Compound; Symmetry; Case; Method; Remark; Result; experiment
hexagonal La2O3; -; Zn diffusing interstitially, neutral charge state; HSE06 hybrid DFT; this method missed its lab check; ΔE_m for migration in the (0 0 1) plane 0.72 eV; -
Ca5Pt2(100) surface; C2/c, monoclinic; Ca-terminated, with Pt beneath; r2SCAN meta-GGA; -; specific surface energy 0.60 J m⁻²; -
AgGaS2; Pmn21, orthorhombic; -; PET-OMat-S (machine-learned potential); -; average volume per atom 22.5 A^3/atom; AgGaS2 (I-42d): volume = 21.30 Å³/atom (diffraction)
MgRhPt6; P4/mmm; -; r2SCAN meta-GGA; -; "partial DOS of Rh 4d states at E_F per eV and Rh atom 1.99; partial DOS of Pt 5d states at E_F per eV and Pt atom 1.09"; -
Y3ScO6; R3, rhombohedral; temperature: 600, bands: hse06, carriers: holes, doping: 19; phonons at Γ and the response to a field (r2SCAN+rVV10); -; "DC dielectric constant specified in the AMSET settings 15.9; effective polar optical phonon energy 76 meV"; -
Tl4Zr6CCl18; C2/m; -; r2SCAN+rVV10; -; "distance to the convex hull 0.0 meV per atom; atomization energy per atom 4.55 eV atom⁻¹; density 4.48 g/cc; formation energy per atom including spin-orbit coupling -1.882 eV atom⁻¹"; -
BiIn2S4; P4/nnc, tetragonal; -; r2SCAN shifted to the HSE06 gap + spin-orbit coupling; -; "theoretical excess of the optical onset over the energy gap 0.25 eV; threshold energy for direct absorption of 10 per micrometer 2.44 eV; direct contribution to the absorption coefficient at 589 nm 0.00 per μm; limiting efficiency of a 0.5-micrometre-thick solar cell based on the direct absorption spectrum 12.4 %"; -
UMg3Ir4; P4/mmm, tetragonal; -; r2SCAN meta-GGA; -; bulk modulus K 162 GPa; -